Computed values

According to r²SCAN, Mg2Ag5Au5 in C2/m has a volume of 17.4 Å³ per atom.
At the r²SCAN level, HoCd3 in Cmcm shows a volume of 22.9 Å³ per atom.
At the r²SCAN level, ZrMo3CN3 in Amm2 shows a volume of 10.7 Å³ per atom.
At the r²SCAN level, reidite (ZrSiO4) in I41/a (+1.6% biaxial strain in the (001) plane) shows a volume of 10.0 Å³ per atom. Measurements on unstrained ZrSiO4 (I41/a) find a volume of 10.09 Å³/atom (diffraction).